DFT results

[HSE06+SOC] CdBeS2 in I-42d, holes: S (300 K, doping 1e+18 cm⁻³) = 525 uV/K, S (300 K, doping 1e+19 cm⁻³) = 335 uV/K, S (300 K, doping 1e+20 cm⁻³) = 181 uV/K, S (300 K, doping 1e+21 cm⁻³) = 77 uV/K
[r2SCAN+rVV10] perovskite lanthanum rhodate (001) with a cubic sodium chloride (100) overlayer, coincidence cell 3: work of separation (WoS) = 0.612 J/m^2, shortest interfacial contact distance = 2.32 Å, interface dipole = -0.387 eV
[DFT-r2SCAN] orthorhombic antiperovskite Ca3OSi in #62, neutral missing Si atom (v(Si)), Si-rich: unrelaxed defect formation energy = 3.55 eV
[DFT-r2SCAN] trigonal intermetallic In2Sn7 in #162: n(Sn 5p) per atom summed over filled states = 2.2, occupied Sn 5p band center relative to the Fermi level = -3.30 eV
[DFT-r2SCAN] cubic Sc4Ru7Ge6 (scandium ruthenium germanide) in #229: mean atoms-in-molecules (AIM) basin volume for Sc = 10.3 Å³, mean atoms-in-molecules (AIM) basin volume for Ru = 17.9 Å³, mean atoms-in-molecules (AIM) basin volume for Ge = 16.7 Å³
[DFT-r2SCAN] orthorhombic intermetallic Y5Co5In in #63: V/N = 20.6 Å³ per atom
[DFT-r2SCAN] Ba4SrInGa5 in P-6m2: DOS within ~0.4 eV of E_F = 0.558 states/eV per atom
[r2SCAN+rVV10] C12H14N4O5 in P-1: formation energy relative to the convex hull = 176 meV per atom, crystal binding energy relative to isolated atoms = 4.91 eV/atom, density = 1.53 g/cm³
[r2SCAN shifted to the HSE06 gap] tetragonal ClFLi2 in #129: real part of the refractive index at 589 nm with the electric field perpendicular to c = 1.62, c-axis refractive index at 589 nm = 1.61
[DFT-HSE06] monoclinic Mg5CoO6 (magnesium cobalt oxide) in #12: theoretical energy band gap = 4.55 eV
[r2SCAN with HSE06 band edges] Rh3Fe on amorphous Al2O3 (remark: a learned potential made the glass; doubtful): p-type Schottky barrier height = 3.62 eV
[DFT-HSE06] orthorhombic In2O8SnTe in #65: theoretical energy band gap = 2.45 eV
[DFT-r2SCAN] orthorhombic LaAu2Sb (lanthanum gold antimonide) in #59: ε′(633 nm) = -1.6, dielectric loss factor ε″ at 633 nm wavelength = 15
[DFT-HSE06] orthorhombic intermetallic Mg4NiRh in #65: DOS within ~0.2 eV of E_F = 0.241 states/eV per atom, G_Hill = 44.91 GPa, modulus of elasticity (Hill average) = 108.7 GPa, isotropic Poisson ratio (VRH) = 0.210, v_L (polycrystal) = 5.370 km s⁻¹, v_t (polycrystal) = 3.253 km s⁻¹
[DFT-r2SCAN] MgRuGe in I4mm: PDOS(E_F) of ruthenium 4d orbitals per eV per atom of Ru = 0.18, PDOS(E_F) of germanium 4s orbitals per eV per atom of Ge = 0.019, PDOS(E_F) of germanium 4p orbitals per eV per atom of Ge = 0.071
[DFT-r2SCAN] trigonal intermetallic Sc2Pd4Sn3 in #164: modulus of elasticity in shear = 18.2 GPa, modulus of elasticity = 51.8 GPa, Poisson ratio (ν) = 0.43, density = 8.73 g/cm³, K = 117 GPa, Ranganathan–Ostoja-Starzewski anisotropy index = 26
[DFT-r2SCAN] delafossite-type CuNdO2: V/N = 17.2 Å³ per atom [experimental value: volume 16.99 Å³/atom (diffraction)]
[DFT-HSE06] cubic Ge2In2O7, Re-for-Ge substitution (Re(Ge)), substitution level 1/8: theoretical occupied-unoccupied gap = 1.194 eV, M_tot per cell = 3 Bohr magnetons
[r2SCAN+rVV10] non-crystalline As22Ge14Se64 (remark: a learned potential made the glass): mean Born effective charge of arsenic = 1.68 e, mean Born effective charge of germanium = 2.45 e, mean Born effective charge of selenium = -1.11 e
[a learned potential] non-crystalline Si0.41Al0.31Sc0.28O1.705: density = 2.815 g/cm³, atomic density = 76.735 atoms/nm³, average cation coordination number = 4.581
[the study of a defect (r2SCAN, along one configuration coordinate)] beta-CdP2, Cu-for-Cd substitution (Cu(Cd)): FWHM of the defect emission band at 300 K = 0.13 eV
[r2SCAN+rVV10] Nb3TeSe3 in #176, substitutionally disordered alloy: V/N = 22.8 Å³ per atom
[r2SCAN+SOC] cubic Rb2SnI6 (rubidium tin iodide) in #225, conduction-band electrons (remark: The undoped crystal's own electrons and holes change the coefficient by 10 μV/K or more up to 10¹⁸ per cm³ at 300 K, up to 10¹⁹ at 600 K and up to 10¹⁹ at 900 K, and the second set's often at heavier doping and lower temperature too. Those values hang on the gap, and on giving electrons and holes the same relaxation time. r2SCAN usually makes a gap too narrow. HSE06 gives these bands a gap of 0.56 eV): maximum power factor divided by relaxation time at 900 K with a Seebeck coefficient magnitude of at least 100 μV/K = 8.9 ×10¹⁰ W/(m K² s)
[r2SCAN+rVV10] Rb5N2I4 in P2/m: width of the fully spin-polarized energy window below the VBM = 3.43 eV, spin splitting between the conduction band edges = 0.24 eV
[r2SCAN+rVV10 shifted to the HSE06 gap] orthorhombic ordered CsI0.75Br0.25 in #65: static refractive index n(0) = 1.68, electronic contribution to the dielectric constant = 2.83, refractive index at a wavelength of 589 nm = 1.71, long-wavelength birefringence = 0.001, birefringence (λ = 589 nm) = 0.001, Abbe's number = 29
[DFT-r2SCAN] tetragonal Sr2CoZnN (strontium cobalt zinc nitride) in #123: PDOS(E_F) of strontium 4d orbitals per eV per atom of Sr = 0.48, PDOS(E_F) of cobalt 3d orbitals per eV per atom of Co = 0.38, PDOS(E_F) of zinc 3d orbitals per eV per atom of Zn = 0.004, PDOS(E_F) of nitrogen 2p orbitals per eV per atom of N = 0.068
[MS0] Ti2Pt2Se7Te in P3m1 (remark: doubtful: it includes the strain energy of another functional's geometry): E_f = -0.76 eV/atom
[DFT-r2SCAN] hexagonal intermetallic BaCo2Al9 in #191: E_f = -0.42 eV/atom
[DFT-r2SCAN] tetragonal Mg14MnVO16 (magnesium manganese vanadium oxide) in #123: magnetic ordering temperature in the mean-field approximation = 192 K, Curie-Weiss temperature θ_CW = -167 K, energy span of the magnon dispersion = 35 meV, largest spin-wave velocity = 14 km s⁻¹
[DFT-r2SCAN] trigonal MgS14Si2Y6 in #143: ε(0) = 15.8
[DFT-PBEsol] orthorhombic intermetallic Ti2Pd2Au in #63, (100) facet: E_surf = 2.21 J/m^2
[r2SCAN+U+rVV10] monoclinic NaHgMnCl6 (sodium mercury manganese chloride) in #15: maximum sphere-projected spin moment = 3.79 Bohr magnetons